| compound | space group | functional | result | observed |
|---|---|---|---|---|
| SrCaSn₂O₆ | Pmc2₁, No. 26 | r²SCAN | ratio of bulk to shear moduli (K/G) 1.88; longitudinal elastic wave velocity (vl) 6.84 km s⁻¹; transverse sound velocity 3.81 km s⁻¹; mean sound velocity vm 4.24 km s⁻¹; Debye temperature 540 K; minimum lattice thermal conductivity 1.5 W m⁻¹ K⁻¹ | - |
| MgIn₉Bi₂ | P4/mmm, No. 123 | r²SCAN | NN In–In separation 3.22 Å; NN Mg–In separation 3.22 Å; NN In–Bi separation 3.25 Å | - |
| monoclinic HfO2 | P21/c | MS2 | V/N 11 Å³ per atom | volume = 11.53 Å³/atom (diffraction) |
| In₃Ga₄PAs₆ | Cm, No. 8 | HSE | electron effective mass 0.05 mₑ | - |